Computed values

* CaScInO4 (Pnma): HSE06 calculated lowest direct bandgap 4.89 eV, calculated density 5.16 g/cm3, formation energy with respect to competing phases 2 meV atom⁻¹
* La3MgCu2 (P4/mmm, no. 123): r2SCAN volume-normalised absorption cross-section of a small spherical particle in water over 400–700 nm 23 μm²/μm³, volume-normalised absorption cross-section of a small spherical particle in water over 700–1350 nm 6.0 μm²/μm³
* ordered Hf0.5Zr0.5 (C2/m, no. 12): r2SCAN Bader partial charge averaged over Hf sites -0.37 e, Bader partial charge averaged over Zr sites 0.37 e
* ScGe2TaO8 (I-4m2, no. 119): r2SCAN energy separation between the two highest valence bands 0.08 eV
* CaLaNi2As2 (P-3m1): r2SCAN L* (CIELAB colour) 71, CIELAB red-green coordinate a* -1, CIELAB b* (+ yellow, − blue) 14, chroma (C*ab) 15
* BaLaRh2In4 (Amm2): r2SCAN L* (CIELAB colour) 76, CIELAB red-green coordinate a* 0.00, CIELAB b* (+ yellow, − blue) 0.00, chroma (C*ab) 0.00
* Pd9In2Sn (P-3m1): HISS vt (polycrystal) 2.090 km/s, Debye temperature from elastic constants 278.5 K
* Fe2NiB (I-4, no. 82), (101) surface: r2SCAN surface energy γ 2.57 J/m²
* Ba3Sn4Ge2 (P-3m1, no. 164), (01-13) surface: r2SCAN workfunction 3.55 eV
* MoPd2Ag (P4/mmm, no. 123): r2SCAN ħω_p 6.15 eV, rms electron group velocity at EF 6.40 ×10⁵ m/s, figure of merit ρ0λ 9.32 ×10⁻¹⁶ Ω m², minimum plasma frequency 5.20 eV, Drude plasma energy (maximum over directions) 6.58 eV, resistivity–mean free path product along the best axis 8.45 ×10⁻¹⁶ Ω m²
* Sr3PrRhO6 (R-3c, no. 167): r2SCAN in-plane electron effective mass m*ab 4.6 m_0, electron effective mass along c 2.3 m_0
* Zr2NiAl3 (R-3m, no. 166): r2SCAN total magnetic moment per atom 0.00 Bohr magnetons per atom
* HfPtS3Te (P3m1, no. 156): rev-vdW-DF2 formation enthalpy -1.01 eV per atom
* ordered W0.5Mo0.5S2 (Cmm2, no. 35), point defect Nb_Mo, optimal growth conditions for forming the defect: r2SCAN+rVV10 with HSE06 band edges defect formation energy at the valence band maximum (q = 0) 0.23 eV, defect formation energy at the valence band maximum (q = -1) 0.34 eV
* NaBaBiZrO6 (F-43m, no. 216): r2SCAN average electron effective mass 0.36 m_0
* InGa2AlO6 (P-1): HSE06 total magnetic moment per atom 0.00 Bohr magnetons per atom
* SrPtSnGe2 (I4mm, no. 107): r2SCAN shortest Pt–Ge distance 2.52 angstrom, shortest Pt–Sn distance 2.64 angstrom, shortest Sr–Sn distance 3.46 angstrom
* LaSb3S6 (P21/m, no. 11): r2SCAN+rVV10 shear modulus 18 GPa, Young's modulus E 46 GPa
* Sr3Ti2ZrO9 (P-3m1), +2.4% biaxial strain in the (0001) plane, other dimensions held: GW (G0W0 from HSE06) calculated direct gap Eg,dir 4.206 eV
* CsScBiH (P3m1): SG4 frequency of the lowest Γ-point optical mode (negative values denote imaginary frequencies) 47.33 cm⁻¹
* Mn3Co3Sb4Te2 (P-3m1, no. 164): r2SCAN bulk modulus B0 75 GPa
* CuMg2GaS4 (I-4, no. 82): r2SCAN frequency of the lowest Γ-point optical mode (negative values denote imaginary frequencies) 90.63 cm⁻¹
* Ta6Nb5Rh (Immm, no. 71): r2SCAN stiffness matrix element C11 262 GPa, stiffness matrix element C12 149 GPa, stiffness matrix element C13 180 GPa, stiffness matrix element C22 294 GPa, stiffness matrix element C23 153 GPa, stiffness matrix element C33 275 GPa
* YbPt3 (Pm-3m, no. 221): r2SCAN shortest Yb–Pt distance 2.88 angstrom
* CsSmSiS4 (P212121, no. 19), point defect N_S, 4a (0.11, 0.25, 0.85): DD-RSH-CAM (remark: 4f levels left out) (0/+) donor level above the valence band 1.46 eV, (0/+) donor level below the conduction band 3.22 eV, (-/0) acceptor level above the valence band 1.80 eV, (-/0) acceptor level below the conduction band 2.87 eV
* CaIr2As2 (P3221, no. 154): HSE06 calculated lowest direct bandgap 0.69 eV, calculated band gap with SOC 0.54 eV, calculated min. direct gap (incl. SOC) 0.54 eV
* SnGePb (P3m1, no. 156): PET-OMat-S (machine-learned potential) frequency of the lowest Γ-point optical mode (negative values denote imaginary frequencies) 13.19 cm⁻¹
* Ba3GaAlGe2 (Imm2, no. 44): r2SCAN ħω_p 2.08 eV, rms electron group velocity at EF 3.83 ×10⁵ m/s, figure of merit ρ0λ 45.4 ×10⁻¹⁶ Ω m², minimum plasma frequency 0.66 eV, Drude plasma energy (maximum over directions) 2.88 eV, resistivity–mean free path product along the best axis 24.9 ×10⁻¹⁶ Ω m²
* TiRu6Ga5 (Cmmm): r2SCAN Ti 3d orbital occupancy per atom 2.7, DOS-weighted average of E − EF over occupied Ti 3d states -2.34 eV, Ru 4d orbital occupancy per atom 7.5, DOS-weighted average of E − EF over occupied Ru 4d states -2.14 eV, Ga 4s orbital occupancy per atom 1.0, DOS-weighted average of E − EF over occupied Ga 4s states -7.39 eV
* BiTeBr (P3m1, no. 156): Boltzmann equation in r2SCAN+D4 wave-like tunneling fraction of the lattice thermal conductivity at 300 K from the Boltzmann transport equation with r2SCAN 1.49 %, BTE-calculated mean phonon thermal conductivity κph at 300 K using the r²SCAN functional 2.29 W/mK, mean relative phonon linewidth at 300 K (dispersion-corrected r2SCAN) 2.5 %, κ_lat along the lowest-conductivity axis (T = 300 K, BTE, r²SCAN) 0.68 W/mK, maximum-to-minimum directional phonon thermal conductivity ratio at 300 K from vdW-corrected r²SCAN 4.58; vs experiment: thermal conductivity 1.3 W/(m K) (295 K, less the electrons' part, experimental lattice part)
* TiSn3S7Se (R3m, no. 160), uniaxial strain ε = +1% along [0001]: LAK calculated direct gap Eg,dir 1.147 eV
* SrSiS3 (C2/m, no. 12): r2SCAN Bader partial charge averaged over Sr sites 1.61 e, Bader partial charge averaged over Si sites 2.70 e, Bader partial charge averaged over S sites -1.44 e